Computed values

r²SCAN+U predicts that Li₆CoO₄ (P4₂/nmc) has a constant-volume heat capacity (Cv, 50 K) of 11 J/(mol K), a constant-volume heat capacity (Cv, 100 K) of 52 J/(mol K), a constant-volume heat capacity (Cv, 200 K) of 144 J/(mol K), a constant-volume heat capacity (Cv, 298 K) of 198 J/(mol K), a constant-volume heat capacity (Cv, 600 K) of 251 J/(mol K) and a constant-volume heat capacity (Cv, 1000 K) of 265 J/(mol K).
r²SCAN+rVV10 predicts that Ca₆Te₅ (C2/m) has a constant-volume heat capacity (Cv, 50 K) of 117 J/(mol K), a constant-volume heat capacity (Cv, 100 K) of 208 J/(mol K), a constant-volume heat capacity (Cv, 200 K) of 254 J/(mol K), a constant-volume heat capacity (Cv, 298 K) of 265 J/(mol K), a constant-volume heat capacity (Cv, 600 K) of 272 J/(mol K) and a constant-volume heat capacity (Cv, 1000 K) of 274 J/(mol K).
r²SCAN+rVV10 predicts that InSiSe₃ (P3̄1m) has a constant-volume heat capacity (Cv, 50 K) of 42.5 J/(mol K), a constant-volume heat capacity (Cv, 100 K) of 79.0 J/(mol K), a constant-volume heat capacity (Cv, 200 K) of 105.0 J/(mol K), a constant-volume heat capacity (Cv, 298 K) of 114.5 J/(mol K), a constant-volume heat capacity (Cv, 600 K) of 122.0 J/(mol K) and a constant-volume heat capacity (Cv, 1000 K) of 123.5 J/(mol K).
r²SCAN gives rock-salt scandium monoselenide (ScSe) (Fm3̄m) a constant-volume heat capacity (Cv, 50 K) of 16.0 J/(mol K), a constant-volume heat capacity (Cv, 100 K) of 33.4 J/(mol K), a constant-volume heat capacity (Cv, 200 K) of 44.6 J/(mol K), a constant-volume heat capacity (Cv, 298 K) of 47.4 J/(mol K), a constant-volume heat capacity (Cv, 600 K) of 49.2 J/(mol K) and a constant-volume heat capacity (Cv, 1000 K) of 49.6 J/(mol K).
r²SCAN predicts that Li₃RuO₄ (P2/c) has a constant-volume heat capacity (Cv, 50 K) of 10.4 J/(mol K), a constant-volume heat capacity (Cv, 100 K) of 45.6 J/(mol K), a constant-volume heat capacity (Cv, 200 K) of 114.4 J/(mol K), a constant-volume heat capacity (Cv, 298 K) of 150.4 J/(mol K), a constant-volume heat capacity (Cv, 600 K) of 184.8 J/(mol K) and a constant-volume heat capacity (Cv, 1000 K) of 193.6 J/(mol K).
r²SCAN gives BiIrS (P213) a constant-volume heat capacity (Cv, 50 K) of 20.4 J/(mol K), a constant-volume heat capacity (Cv, 100 K) of 44.1 J/(mol K), a constant-volume heat capacity (Cv, 200 K) of 63.3 J/(mol K), a constant-volume heat capacity (Cv, 298 K) of 69.3 J/(mol K), a constant-volume heat capacity (Cv, 600 K) of 73.2 J/(mol K) and a constant-volume heat capacity (Cv, 1000 K) of 74.4 J/(mol K).
r²SCAN+rVV10 gives molybdenum oxide tetrafluoride (MoOF4) (P2₁/c) a constant-volume heat capacity (Cv, 50 K) of 31.8 J/(mol K), a constant-volume heat capacity (Cv, 100 K) of 62.4 J/(mol K), a constant-volume heat capacity (Cv, 200 K) of 97.8 J/(mol K), a constant-volume heat capacity (Cv, 298 K) of 115.8 J/(mol K), a constant-volume heat capacity (Cv, 600 K) of 138.0 J/(mol K) and a constant-volume heat capacity (Cv, 1000 K) of 145.2 J/(mol K). When MoOF4 (P21/c) is measured, the heat capacity is 127 J/(mol K) (298 K).
r²SCAN predicts that lithium gallium sulfide (LiGaS2) (Pna2₁) has a constant-volume heat capacity (Cv, 50 K) of 17.6 J/(mol K), a constant-volume heat capacity (Cv, 100 K) of 42.0 J/(mol K), a constant-volume heat capacity (Cv, 200 K) of 74.0 J/(mol K), a constant-volume heat capacity (Cv, 298 K) of 86.4 J/(mol K), a constant-volume heat capacity (Cv, 600 K) of 96.0 J/(mol K) and a constant-volume heat capacity (Cv, 1000 K) of 98.4 J/(mol K). Experimentally, LiGaS2 (Pna21) has a heat capacity of 90.08 J/(mol K) (300 K, DSC).